DFT results

1. K2NaScBr6 [P21/c]: r2SCAN+rVV10 ⟨q$_{Bader}$⟩(K) 0.86 e, ⟨q$_{Bader}$⟩(Na) 0.87 e, ⟨q$_{Bader}$⟩(Sc) 1.94 e, ⟨q$_{Bader}$⟩(Br) -0.75 e
2. orthorhombic Ni$_{5}$GeAs$_{2}$ [Immm]: r²SCAN hyperbolic spectral bandwidth Δ(ħω) 0.00 eV, average imaginary part of the interband relative permittivity (800–2500 nm) 45
3. tetragonal LaMgZnIn$_{2}$ [I$\bar{4}$m2]: r²SCAN volume 24.7 Å3/atom
4. orthorhombic YZrNO$_{2}$ [I2$_{1}$2$_{1}$2$_{1}$]: HSE06 calculated lowest direct bandgap 4.035 eV, harmonic mean of the directional hole effective masses 0.992 m_0
5. rhombohedral LiFe$_{2}$IO$_{6}$ [R3], fixed LiNi$_{2}$IO$_{6}$ cell: HSE06 (remark: without LO-TO splitting) highest phonon wavenumber at q = 0 (without LO–TO splitting) 737 cm^-1
6. Ba3V6O17(O2) [P1]: r²SCAN calculated density 3.95 g/cc, ΔE vs. competing phases 31 meV per atom, atomisation energy per atom 5.86 eV/atom
7. α-lanthanum metaborate: r²SCAN single-crystal elastic constant C46 47.2 GPa
8. orthorhombic InGaN$_{2}$ [Pna2$_{1}$]: derived from HSE06 and from an estimate of the branch point (r2SCAN+rVV10) shifted branch point energy E$_{BP}$ above the conduction band edge 0.20 eV
9. SrAs [P-62m]: r2SCAN+rVV10 and r2SCAN (remark: signs depend on the cell's orientation) piezoelectric stress coefficient e$_{11}$ -0.06 C/m2
10. LaAu2Zn [Pnma]: r²SCAN density of states at the Fermi energy including spin-orbit interaction 0.41 per eV per atom
11. tetragonal Ni$_{2}$ZnGe [P4/mmm]: r²SCAN intensity reflection coefficient at 450 nm 36 %, intensity reflection coefficient at 550 nm 46 %, intensity reflection coefficient at 633 nm 53 %, intensity reflection coefficient at 650 nm 54 %
12. cubic Rb$_{3}$AsS$_{3}$(100) slab [P2$_{1}$3]: r²SCAN E$_{surf}$ 0.21 J/m2
13. monoclinic Sr2HoMoO6 [P21/c]: r2SCAN+U single-crystal elastic constant C46 8.0 GPa
14. hexagonal Ni$_{3}$Pd$_{3}$Ge$_{2}$Si [P$\bar{6}$2m]: r²SCAN single-crystal elastic constant C11 258 GPa, single-crystal elastic constant C12 142 GPa, single-crystal elastic constant C13 164 GPa, single-crystal elastic constant C33 222 GPa, single-crystal elastic constant C44 93.8 GPa
15. monoclinic C$_{8}$H$_{12}$Br$_{2}$Se [C2/c]: r2SCAN+rVV10 electron m* (∥ a) 0.43 m_0, conduction-band effective mass along b 0.61 m_0, out-of-plane (⊥ ab) electron effective mass m* 14 m_0
16. orthorhombic Na$_{3}$NbOF$_{6}$ [P2$_{1}$2$_{1}$2$_{1}$]: r²SCAN electron density-of-states effective mass 46 m_0, conduction band effective density of states N$_{c}$ at 300 K 7.7e+21 cm^-3, energy separation between the two lowest conduction bands 0.00 eV, effective mass (holes) 29 m_0, density of states effective mass of holes 23 m_0, hole effective density of states (Nv) at 300 K 2.8e+21 cm^-3
17. hexagonal YbC$_{6}$ [P6$_{3}$/mmc]: r²SCAN T$_{vis}$ of a 10 nm film 62 %, hyperbolic spectral bandwidth Δ(ħω) 0.00 eV, average imaginary part of the interband relative permittivity (800–2500 nm) 17
18. Nb$_{2}$Ni$_{3}$Si Laves phase: r²SCAN logarithmic derivative of the magnetic moment with respect to volume 1.26, bulk modulus −V(∂P/∂V) 221 GPa
19. triclinic K$_{2}$Mo$_{2}$O$_{7}$ (potassium dimolybdate) [P$\bar{1}$]: r²SCAN mean onsite force constant of the potassium atoms 39 N/m, mean onsite force constant of the molybdenum atoms 870 N/m, mean onsite force constant of the oxygen atoms 257 N/m
20. tetragonal TiAl (101)/orthorhombic MoO$_{3}$ (100) interface: r2SCAN+rVV10 shortest interatomic distance across the interface 1.84 angstrom, interface dipole potential step ΔV -2.16 eV
21. trigonal Bi$_{2}$Sn$_{2}$Te$_{5}$ [P$\bar{3}$m1]: HSE06+D3 E$_{f}$ -0.28 eV/atom
22. cubic VCo$_{3}$ [Pm$\bar{3}$m], Ru atom occupying a vanadium lattice site, 1 of 8 replaced: rMS-RPBEl DOS within ~0.4 eV of E$_{F}$ 0.930 states/eV per atom
23. orthorhombic Rb$_{5}$PSe$_{4}$F$_{2}$ [Amm2]: r2SCAN+rVV10 E$_{f}$ -1.59 eV/atom
24. orthorhombic Fe$_{32}$AsSe$_{8}$S$_{23}$ [Cmm2]: r²SCAN largest site-resolved magnetic moment 2.97 μB
25. cubic Nb$_{3}$WO$_{8}$ [Pm$\bar{3}$m], +2.4% strain along [111], no Poisson relaxation: r²SCAN lowest zone-center optical phonon frequency (negative if imaginary) -177.8 cm^-1
26. β-sodium ferrite: LAK volume 13.6 Å3/atom [experiment: volume 13.60 Å³/atom (diffraction)]
27. Ca2MnO4 [Pbam]: r2SCAN+U energy separation to the next valence band of the same spin 0.02 eV
28. monoclinic YCrOTe$_{2}$ [C2/m]: r²SCAN single-crystal elastic constant C46 5.1 GPa
29. cubic ScCo$_{2}$In [Fm$\bar{3}$m]: GGA-PBEsol elastic modulus C$_{44}$ 95.04 GPa, ν$_{H}$ 0.268, longitudinal wave velocity of the polycrystalline aggregate 5.682 km/s, polycrystalline transverse sound velocity 3.199 km/s, θ$_{D}$ from elastic constants 436.7 K
30. orthorhombic TiNb$_{2}$Mo$_{3}$(010) slab [Amm2], 4.6 Å thick film: HISS+SOC calculated energy band gap 0.00 eV
31. hexagonal LaAuBi [P6$_{3}$/mmc]: HSE06 calculated E$_{LUMO}$ − E$_{HOMO}$ 0.000 eV
32. triclinic Hf$_{3}$ZrO$_{8}$ [P1], missing O atom, Wyckoff site 1a, x = 0.34, y = 0.64, z = 0.6: HSE06 E(+2/+1) - E$_{VBM}$ 3.62 eV, E$_{CBM}$ - E(+2/+1) 2.16 eV, E(+1/0) - E$_{VBM}$ 4.10 eV, E$_{CBM}$ - E(+1/0) 1.68 eV